Calculated properties

We ran HSE06 on Cu substituting for Zn (Cu_Zn) (site 1 of 4) in MoTa3Zn8 [P3m1, No. 156] (1 in 24) and found that its substitution energy E_sub is 0.31 eV.
We ran r2SCAN on Na2P3Si3 [C2/m, No. 12] and found that its silicon 3p occupation number per atom is 2.6, its phosphorus 3p occupation number per atom is 3.9 and its occupied P 3p band centre relative to the VBM is -3.13 eV.
We ran r2SCAN+U on CaO3V [P-1, No. 2] and found that its avg. Bader vol. (Ca) is 11.6 Å^3, its avg. Bader vol. (V) is 7.1 Å^3 and its avg. Bader vol. (O) is 13.6 Å^3.
We ran r2SCAN, of the electrons alone, at long wavelengths on Pb7Sb2F20 [P-1] and found that its birefringence is 0.042 and its index of refraction (n) is 1.768.
We ran r2SCAN+rVV10 on P63/mmc BN(0001) on Fm-3m MgO(100) and found that its interfacial work of separation is 0.399 J m-2, its minimum interfacial distance is 2.90 Å and its interface dipole potential step ΔV is -0.127 eV.
When Ga2La5Rh3 [I2_13, No. 199] is calculated with r2SCAN, the intraband plasma frequency is 1.80 eV, the rms Fermi velocity ⟨v_F²⟩^(1/2) is 1.62 ×10⁵ m/s, the bulk resistivity × electron mean free path is 28.0 ×10⁻¹⁶ Ω m² and the transport spin polarization is 3 %.
When a Ni2Si(101)/Bi2Se3(0001) stack is calculated with r2SCAN+rVV10 (remark: this method failed a lab check: work of separation), the interfacial work of separation is 0.88 J m-2.
When electrons in GeNa2O5Ti [P4/nmm, No. 129] is calculated with r2SCAN with spin–orbit coupling, the Seebeck coefficient at 600 K and a carrier concentration of 1e+18 cm⁻³ is -808 uV/K, the Seebeck coefficient at 600 K and a carrier concentration of 1e+19 cm⁻³ is -609 uV/K, the Seebeck coefficient at 600 K and a carrier concentration of 1e+20 cm⁻³ is -411 uV/K and the Seebeck coefficient at 600 K and a carrier concentration of 1e+21 cm⁻³ is -214 uV/K.
When interstitial Na (Na_i) in Ga2Na8O7 [P2_1/c, No. 14] is calculated with HSE06, the ε(+1/0) − Ev is 3.90 eV and the Ec − ε(+1/0) is 0.07 eV.
We ran r2SCAN on AgAsO3 [C2/m, No. 12] and found that its electron polaron coupling constant α is 1.22, its electron-polaron binding energy Eb is 66 meV, its electron polaron effective mass is 0.36 m0, its Fröhlich polaron coupling constant for holes is 3.02, its polaron binding energy for holes is 177 meV and its average energy of the polar longitudinal-optic modes is 54 meV.
When Al2Ca3Ga9 [Immm, No. 71] is calculated with r2SCAN, the electric field gradient Vzz at Al is -0.89 ×10²¹ V/m², the ηQ(Al) is 0.81, the abs(CQ) for Al is 3.16 MHz and the highest NQR transition frequency for Al is 0.862 MHz.
We ran r2SCAN+U on La7Mo7O30 [R-3] and found that its oxygen 2p occupation number per atom is 4.8 and its occupied O 2p band centre relative to the VBM is -4.08 eV.
We ran r2SCAN on SrLa3Al8 [R3m] and found that its ρ_calc is 4.41 g/cc, its energy relative to the most stable decomposition products is 7 meV per atom, its cohesive energy Ec is 4.00 eV per atom and its density of states at the Fermi level is 0.65 per eV per atom.
When interstitial Y (Y_i) in rhombohedral FOY [R-3m, No. 166] is calculated with r2SCAN with HSE06 band edges (remark: further charges may be stable), the FWHM at 300 K of the luminescence from hole capture by a centre of charge +2 is 0.63 eV.
We ran r2SCAN+rVV10 on C19H12INO [P2_1, No. 4] and found that its electric field gradient Vzz at O is 25.2 ×10²¹ V/m², its ηQ(O) is 0.59, its abs(CQ) for O is 15.6 MHz, its highest NQR transition frequency for O is 4.42 MHz, its electric field gradient Vzz at N is 3.02 ×10²¹ V/m² and its ηQ(N) is 0.19.
When C10H14O4Pd [P21/c] is calculated with r2SCAN+rVV10, the electron effective mass along b is 16 m0 and the electron mass in a direction 5° away from the perpendicular to the b–c plane is 23 m0.
When Y2RhIr [Fm-3m] is calculated with r2SCAN, the bulk elastic modulus is 129 GPa.
We ran r2SCAN+rVV10 on BaLaSe2 [R-3m] and found that its intraband plasma frequency is 3.85 eV, its rms Fermi velocity ⟨v_F²⟩^(1/2) is 6.38 ×10⁵ m/s, its bulk resistivity × electron mean free path is 21.7 ×10⁻¹⁶ Ω m², its plasma frequency along the direction where it is lowest is 3.83 eV, its highest plasma frequency ωp in any direction is 3.90 eV and its electrical resistivity times electron mean free path (ρ·λ) for transport along the best axis is 21.1 ×10⁻¹⁶ Ω m².
We ran r2SCAN on Na2P4SnZn3 [Cm, No. 8] and found that its E_f is -0.42 eV per atom.
We ran r2SCAN+U on Ac2O7Pu2 [Fd-3m, No. 227] and found that its avg. Bader vol. (Ac) is 21.7 Å^3, its avg. Bader vol. (Pu) is 16.7 Å^3 and its avg. Bader vol. (O) is 15.2 Å^3.
When Cd2Mg2Se5TeZn2 [Pm, No. 6] is calculated with PET-OMat-S (machine-learned potential), the E_f is -0.77 eV per atom.
We ran r2SCAN, at 300 K with vibrations on Cu2MnAl Heusler alloy [Fm-3m] and found that its equilibrium volume at 300 K (r2SCAN + phonons) is 13.07 Å3/atom. In the lab, it shows a volume of 13.17 Å³/atom (diffraction).
When PaScTe4Tl2 [P2/m, No. 10] is calculated with r2SCAN+rVV10, the Sc-site μ_spin magnitude (incl. SOC) is 0.21 Bohr magnetons, the Pa-site μ_spin magnitude (incl. SOC) is 1.20 Bohr magnetons and the spin contribution to the total magnetic moment with SOC is 1.90 μB per formula unit.
When HfTaC2 [R-3m] is calculated with r2SCAN+rVV10, the ρ_calc is 13.64 g/cc, the energy relative to the most stable decomposition products is -15 meV per atom, the cohesive energy Ec is 8.57 eV per atom and the density of states at the Fermi level is 0.27 per eV per atom. Experimentally, Ta0.5Hf0.5C (alloy, rock salt, Fm-3m) has a density of 13.6 g/cm³ (X-ray diffraction).